Sc3SeTe3 in I4_132, cubic was studied in HSE06 hybrid DFT, where its theoretical energy gap equals 0.00 eV. Within HSE06 hybrid DFT, K3La2SmTe6 in C2/m, monoclinic (remark: 4f levels left out) is found to have a theoretical energy gap of 2.10 eV. Cu2F6Ti in P4_2/mnm, tetragonal was studied in r2SCAN meta-GGA, where its theoretical energy gap equals 0.49 eV. Ga2O18Se6Sr3 in R-3c, rhombohedral was studied in HSE06 hybrid DFT, where its theoretical energy gap equals 5.36 eV. LaMg2 in Fd-3m, cubic was studied in PBEsol+SOC, where its theoretical energy gap equals 0.00 eV. Experimentally, it has a band gap of 0 eV (C15, a metal, no gap). CrO3V in P1, triclinic was studied in HSE06 hybrid DFT, where its theoretical energy gap equals 2.62 eV. Within HSE06 hybrid DFT, C15H13ClNO2PSe in P-1, triclinic is found to have a theoretical energy gap of 3.83 eV. Within r2SCAN meta-GGA, Ag3GdP2S8 in C2/c, monoclinic is found to have a theoretical energy gap of 2.15 eV. high-temperature hexagonal barium aluminate (shear strain of +5.4% between the [1-100] and [0001] directions) was studied in HSE06 hybrid DFT, where its theoretical energy gap equals 5.75 eV. As measured, unstrained BaAl2O4 (P63) has a band gap of 5.8 eV (approximate). 1T-HfSe2 in P-3m1 (at 1.5 GPa) was studied in PBE0, where its theoretical energy gap equals 1.72 eV. Measurements on HfSe2 (P-3m1) at ambient pressure find a band gap of 1.1 eV. Within HSE06 hybrid DFT, the (110) facet of C2Nb2Ti in C2/c, monoclinic (d_slab = 8.9 Å) is found to have a theoretical energy gap of 0.00 eV. Within HSE06 hybrid DFT, BCrF5 in C2/c, monoclinic is found to have a theoretical energy gap of 4.15 eV. rock-salt sodium hydride was studied in HSE06+D3, where its theoretical energy gap equals 5.03 eV. Within HSE06 hybrid DFT, Mg6GaO8 in Fm-3m is found to have a theoretical energy gap of 0.00 eV. Within r2SCAN meta-GGA, AsN2Zr2 in C2/c, monoclinic is found to have a theoretical energy gap of 0.30 eV. MgSe (magnesium selenide) in F-43m, cubic was studied in DD-RSH-CAM with spin-orbit coupling, where its theoretical energy gap equals 4.68 eV. In experiments on MgSe (zincblende, F-43m), the band gap is 4.0 eV. CrFeIrO6 in P-31c, trigonal was studied in HSE06 hybrid DFT, where its theoretical energy gap equals 0.52 eV. Within HSE06 hybrid DFT, TeO2 in Pbcn is found to have a theoretical energy gap of 3.42 eV. As measured, TeO2 (amorphous) has an optical gap of 3.79 eV (UV optical absorption). CGaHf2 in R3m, rhombohedral (under 2 GPa) was studied in HSE06 hybrid DFT, where its theoretical energy gap equals 0.00 eV. Within HSE06 hybrid DFT, pyrite-type RhSe2 in Pa-3 is found to have a theoretical energy gap of 0.00 eV. As measured, RhSe2 (phase not stated) has an optical gap of 0.6 eV (298 K). Within DFT-LDA, La3YS6 in P3m1 is found to have a theoretical energy gap of 1.87 eV. Within HSE06 hybrid DFT, alpha-tetraphosphorus pentasulfide is found to have a theoretical energy gap of 3.18 eV. Within r2SCAN meta-GGA, Ba2SrMg in P4mm is found to have a theoretical energy gap of 0.00 eV. Within r2SCAN meta-GGA, Pd3Rh2 in R-3m, rhombohedral is found to have a theoretical energy gap of 0.00 eV. AlCuO3Zn in P3m1, trigonal was studied in optB88-vdW, where its theoretical energy gap equals 0.00 eV. Within HSE06@PBE, O8Si3Sn in C2, monoclinic (+4.5% (001) biaxial strain, out-of-plane dimension fixed) (remark: doubtful: the cells may differ in a second way, such as a distortion that only some of them made, so their differences needn't come from the stated change) is found to have a theoretical energy gap of 5.49 eV. La4MgO13Si3 in P6_3, hexagonal was studied in HSE06 hybrid DFT, where its theoretical energy gap equals 6.35 eV. MnAl2I2Br6 in C2/m was studied in HSE06 hybrid DFT, where its theoretical energy gap equals 4.42 eV. Within revTPSS, Ag2CdSiTe4 in I-42m, tetragonal is found to have a theoretical energy gap of 0.43 eV. Within HSE06 hybrid DFT, the random-alloy phase of LaYxIn1−xO3 (x = 0.625) in Pnma, orthorhombic is found to have a theoretical energy gap of 5.45 eV. C16H12N6O6 in P21/c was studied in HSE06 hybrid DFT, where its theoretical energy gap equals 2.26 eV. Ba3P4 in Fdd2, orthorhombic was studied in HSE06 hybrid DFT, where its theoretical energy gap equals 1.09 eV.